{"formula": "cesium gold fluoride CsAuF₆", "sg": "No. 166", "case": "+1% isotropic strain within the (0001) plane", "xc": "PBE0-1/3+SOC", "remark": "without LO-TO splitting", "highest Γ-point phonon frequency [1/cm]": 655, "experimental value": "unstrained CsAuF6 (R-3): highest zone-centre phonon = 640 cm⁻¹ (powder, infrared absorption)"}
{"formula": "Rh(110)/single-layer HfS₂ junction", "xc": "r²SCAN+rVV10", "remark": "the sheet didn't stay whole", "unrelaxed separation energy per unit area [J m-2]": 2.216, "interlayer distance [Å]": 1.664, "work function Φ of the contact [eV]": 4.551}
{"formula": "BCT-ZnO", "xc": "DFT-r2SCAN", "bulk elastic modulus [GPa]": 138, "experimental value": "ZnO (hexagonal, P63mc): bulk modulus = 143.5 GPa (single crystal, 293 K, Reuss value from single-crystal elastic constants)"}
{"formula": "intermetallic RbIn₄", "sg": "No. 139", "xc": "HSEsol", "lowest zone-center optical phonon frequency (negative if imaginary) [1/cm]": 43.44}
{"formula": "aluminum cadmium indium oxide AlCdInO₄", "sg": "No. 160", "xc": "MACE-MPA-0 (machine-learned potential)", "shear modulus (VRH average) [GPa]": 42.13, "Hill-averaged Young's modulus [GPa]": 115.1, "C11 [GPa]": 198.5, "C12 [GPa]": 103.5, "C13 [GPa]": 107.8, "C33 [GPa]": 273.0}
{"formula": "ordered GeTe₀.₈Se₀.₂", "sg": "No. 12", "case": "n-type conduction", "xc": "HSE06 + SOC", "Seebeck coefficient (1e+19 cm⁻³ doping, 900 K) [uV/K]": -134, "Seebeck coefficient (1e+20 cm⁻³ doping, 900 K) [uV/K]": -288, "Seebeck coefficient (1e+21 cm⁻³ doping, 900 K) [uV/K]": -153}
{"formula": "Cs2CeIn2As4", "sg": "C2/m", "xc": "r²SCAN+rVV10", "E_above_hull [meV per atom]": 5, "E_coh per atom [eV/atom]": 3.41, "crystallographic density D_x [g cm⁻³]": 5.43}
{"formula": "MnC₁₂N₄H₈Se₂Cl₂", "sg": "No. 2", "xc": "r²SCAN+rVV10", "separation of the two highest valence bands in the VBM spin channel [eV]": 0.06}
{"formula": "inverse trirutile WV₂O₆", "xc": "PBEsol+U", "clamped-ion dielectric permittivity ε(∞)": 8.33, "lattice contribution to the permittivity ε_latt": 42.3, "optical refractive index": 2.89, "birefringence δ": 0.107, "reflectance R (hν < E_g)": 0.236, "electronic contribution to the polarizability [Å³ per formula unit]": 16.2}
{"formula": "strontium zinc arsenide SrZn₂As₂", "sg": "No. 164", "xc": "DFT-r2SCAN", "hole effective mass in the Fröhlich model [m0]": 0.30, "Frohlich mass (electron) [m0]": 0.22}
{"formula": "monoclinic ZrO₂", "sg": "No. 14", "case": "Ca_{Zr}-Hᵢ complex", "xc": "DFT-HSE06", "remark": "shallow levels aren't counted", "lowest stable charge state [e]": -3}
{"formula": "intermetallic Ni₄AuAl₅", "sg": "No. 123", "xc": "DFT-r2SCAN", "average Bader volume of Ni [Å3]": 18.0, "average Bader volume of Au [Å3]": 22.8, "average Bader volume of Al [Å3]": 6.2}
{"formula": "B₃AsO₆", "sg": "No. 5", "xc": "DFT-r2SCAN", "remark": "signs depend on the cell's orientation", "electronic contribution to the electro-optic coefficient r43 [pm/V]": -0.37, "electronic contribution to the electro-optic coefficient r63 [pm/V]": 0.47, "electronic contribution to the electro-optic coefficient r41 [pm/V]": 0.51, "electronic contribution to the electro-optic coefficient r61 [pm/V]": 0.24, "electronic contribution to the electro-optic coefficient r32 [pm/V]": -0.27, "electronic contribution to the electro-optic coefficient r12 [pm/V]": 0.24}
{"formula": "Ia3̄ Ho₂O₃(110)/Ia3̄ Gd₂O₃(110) stack", "xc": "r²SCAN+rVV10 with HSE06 band edges", "remark": "4f levels left out", "band offset VBM(Ho₂O₃) − VBM(Gd₂O₃) [eV]": -0.07, "band offset CBM(Ho₂O₃) − CBM(Gd₂O₃) [eV]": 0.07}
{"formula": "WZnSrBaO₆", "sg": "No. 216", "xc": "DFT-r2SCAN", "B/G": 2.18, "longitudinal sound velocity [km/s]": 5.71, "transverse elastic wave velocity v_t [km/s]": 3.04, "average sound velocity [km/s]": 3.40, "characteristic Debye temperature Θ [K]": 431, "κ_min [W/m-K]": 1.2}
{"formula": "InTa(PO4)2(SO4)", "sg": "Cc", "case": "In on Ta's site", "xc": "r²SCAN with HSE06 band edges", "remark": "further charges may be stable", "emission FWHM at 300 K for electron capture in charge state -1 [eV]": 0.81}
{"formula": "yttrium chromium iridium oxide YCrIrO₆", "sg": "No. 163", "xc": "DFT-HSE06", "size of the largest magnetic moment inside any chromium atomic sphere [Bohr magnetons]": 2.34, "size of the largest magnetic moment inside any iridium atomic sphere [Bohr magnetons]": 1.15, "size of the largest magnetic moment inside any oxygen atomic sphere [Bohr magnetons]": 0.17}
{"formula": "Zr2TaNbO8F2", "sg": "P2", "case": "+2.25% biaxial strain in the (001) plane", "xc": "DFT-PBEsol", "V/N [Å³/atom]": 14}
{"formula": "yttrium zinc phosphide Y₆Zn₂₃P", "sg": "No. 225", "xc": "DFT-r2SCAN", "average partial charge on yttrium by Bader partitioning [e]": 1.62, "average partial charge on zinc by Bader partitioning [e]": -0.34, "average partial charge on phosphorus by Bader partitioning [e]": -1.97}
{"formula": "ordered Ca₄As₂.₅P₀.₅", "sg": "No. 82", "xc": "r²SCAN+rVV10", "plasma frequency ω_p [eV]": 1.95, "rms electron group velocity at E_F [×10⁵ m/s]": 2.12, "λ × ρ_0 [×10⁻¹⁶ Ω m²]": 31.5, "minimum plasma frequency [eV]": 1.92, "maximum plasma frequency [eV]": 1.96, "resistivity–mean free path product along the best axis [×10⁻¹⁶ Ω m²]": 30.8}
{"formula": "tavorite-type Li₂FeVP₂O₈F₂", "xc": "r²SCAN+U", "computed minimum direct energy gap [eV]": 1.54}
{"formula": "SrLaPt2Ge6", "sg": "Amm2", "xc": "PBEsol+U+SOC", "D(E) averaged from about 0.2 eV below to about 0.2 eV above E_F [states/eV per atom]": 0.314}
{"formula": "intermetallic Rh₂Ni₃ (0001) surface", "sg": "No. 166", "case": "film thickness 10.3 Å", "xc": "DFT-HSE06", "D(E) averaged from about 0.2 eV below to about 0.2 eV above E_F [states/eV per atom]": 0.425, "spin polarization ratio near the Fermi energy [%]": -27.20, "largest atomic spin magnetic moment [Bohr magnetons]": 1.247}
{"formula": "intermetallic Pt₇Cu", "sg": "No. 225", "xc": "r²SCAN+SOC", "D(E) averaged from about 0.4 eV below to about 0.4 eV above E_F [states/eV per atom]": 1.071}
{"formula": "cesium potassium cadmium fluoride Cs₃KCd₂F₉", "sg": "No. 164", "xc": "DFT-r2SCAN", "formation energy from the elements [eV/atom]": -2.6}
{"formula": "intermetallic SrScPd₂Al", "sg": "No. 119", "xc": "DFT-r2SCAN", "Al-site V_zz [×10²¹ V/m²]": 0.57, "EFG asymmetry (Al)": 0.00, "size of the Al NMR quadrupolar coupling C_Q [MHz]": 2.02, "frequency of the uppermost Al NQR line [MHz]": 0.607}
{"formula": "intermetallic Ta₂Mo₃", "sg": "No. 123", "xc": "DFT-r2SCAN", "Ta 5d partial density of states at the Fermi level per eV per Ta atom": 0.30, "Mo 4d partial density of states at the Fermi level per eV per Mo atom": 0.43}
{"formula": "SrBeSiO(BO3)2", "sg": "R3", "xc": "DFT-HSE06", "computed minimum direct energy gap [eV]": 5.20}
{"formula": "glassy Si₀.₅₆Y₀.₃₁B₀.₁₃O₁.₇₈", "xc": "r²SCAN+rVV10", "remark": "a learned potential made the glass", "harmonic c_V at 500 K [J g⁻¹ K⁻¹]": 0.767, "harmonic c_V at 600 K [J g⁻¹ K⁻¹]": 0.811}
{"formula": "C₁₂H₂₀OS₄", "sg": "No. 2", "xc": "r²SCAN+rVV10", "hole effective mass m_h* at 5° to the [011̄] axis [m0]": 5.3, "hole eff. mass (18° from bc-plane normal) [m0]": 25}
{"formula": "orthorhombic perovskite TiFeO₃ (100) surface", "case": "2 O termination above O, from the bulk band edges", "xc": "r²SCAN+U", "surface electron affinity (EA) [eV]": 3.9}
{"formula": "barium copper phosphide BaCu₄P₂", "sg": "No. 166", "xc": "TM", "V/N [Å³/atom]": 16}